{"formula": "Mo2SSe7Ta2", "sg": "#6", "case": "bismuth substituting for selenium (site 4 of 7), 1 in 14", "xc": "r²SCAN", "remark": "doubtful: it includes the strain energy of another functional's geometry", "ΔE_sub [eV]": 2.24}
{"formula": "Pd3S8Ta2", "sg": "#55", "case": "at 300 K", "xc": "r²SCAN", "ω at 50% κ_ph accumulation [cm^-1]": 48, "ω at 90% κ_ph accumulation [cm^-1]": 121}
{"formula": "F5Pd2Rb", "sg": "#74", "xc": "r²SCAN", "rms atomic displacement of rubidium per Cartesian direction at 0 K [Å]": 0.057, "rms atomic displacement of palladium per Cartesian direction at 0 K [Å]": 0.039, "rms atomic displacement of fluorine per Cartesian direction at 0 K [Å]": 0.070}
{"formula": "P2ScTi", "sg": "#166", "case": "at 15 GPa", "xc": "HSE06", "mean density of states in a window of roughly ±0.2 eV centred on E_F [states/eV per atom]": 0.373, "mean carrier speed at the Fermi energy [10⁵ m/s]": 6.005}
{"formula": "Au3GaTe4", "sg": "#121", "xc": "HSE06", "computed bandgap [eV]": 0.00}
{"formula": "GaNOZn", "sg": "#29", "case": "nitrogen antisite on the oxygen site", "xc": "r2SCAN with HSE06 band edges", "ZPL (e⁻ capture at q = 0) [eV]": 1.62, "Franck–Condon relaxation energy on electron trapping by the 0 charge state [eV]": 0.32, "mean phonon energy ħω for electron capture at q = 0 [meV]": 61, "emission peak energy for radiative electron capture in charge state 0 [eV]": 1.30}
{"formula": "La2MnNiO6", "sg": "#225", "xc": "r2SCAN+U", "enthalpy of formation [eV/atom]": -2.81}
{"formula": "Fe3Ge", "sg": "Pm-3n", "xc": "r²SCAN", "enthalpy of formation [eV/atom]": -0.07}
{"formula": "C26H34N4", "sg": "P-1", "case": "at 2 GPa", "xc": "HSE06+D3", "computed bandgap [eV]": 2.25}
{"formula": "Ag2MnSb2Se6", "sg": "#12", "xc": "GGA-PBEsol", "polycrystalline longitudinal elastic wave velocity v_l [km s⁻¹]": 3.525, "S-wave velocity of the polycrystalline material [km s⁻¹]": 1.778, "Debye characteristic temperature from elastic data [K]": 209.5}
{"formula": "BN", "sg": "F-43m", "case": "Mg on B's site next to O on N's site", "xc": "HSE06", "remark": "shallow levels aren't counted", "charge state with the lowest formation energy at every E_F in the gap [e]": 0}
{"formula": "Ca2HfO4", "sg": "Pbam", "xc": "a hybrid's calculation of manganese's light (HSE06 ΔSCF on r2SCAN+U's structure, scaled to measurement)", "Mn²⁺ emission energy [eV]": 1.599}
{"formula": "MgHgO2", "sg": "R-3m", "case": "Gd on Hg's site", "xc": "HSE06", "remark": "further charges may be stable; 4f levels left out", "donor level (+1/0) above E_v [eV]": 2.69, "donor level (+1/0) below E_c [eV]": 0.52}
{"formula": "CdCl8PbSr2", "sg": "#10", "xc": "r2SCAN+rVV10", "enthalpy of formation [eV/atom]": -2.12}
{"formula": "Cl3MoS", "sg": "#15", "xc": "r2SCAN+U+rVV10", "distance to the convex hull [meV per atom]": 147, "D_calc [g/cc]": 3.25}
{"formula": "I8Li4PbSn", "sg": "#2", "xc": "N12", "remark": "doubtful: it includes the strain energy of another functional's geometry", "mixing enthalpy with respect to C2/m Li2SnI4 and C2/m Li2PbI4 [meV per atom]": 0.183}